{"compound": "Li2PdP2O7", "space_group": "Imma", "method": "r²SCAN", "rate of change of the band gap with pressure [meV/GPa]": -32.4, "calculated ∂Eg/∂(ln V) [eV]": 0.88, "calculated aV (lowest direct gap) [eV]": 0.71, "modulus of hydrostatic compression [GPa]": 27.3}
{"compound": "Rb2Na2HfS4", "space_group": "C222", "method": "r²SCAN", "direction-averaged hole mass mh (harmonic mean) [mₑ]": 1.744}
{"compound": "BaMo2(PO4)3", "space_group": "R-3c", "method": "r²SCAN", "calculated band-gap energy [eV]": 0.0}
{"compound": "KY2Ti2O5S2", "space_group": "P4/mmm", "experimental value": "volume = 17.11 Å³/atom (diffraction)", "method": "r²SCAN", "average volume per atom [Å³ per atom]": 17}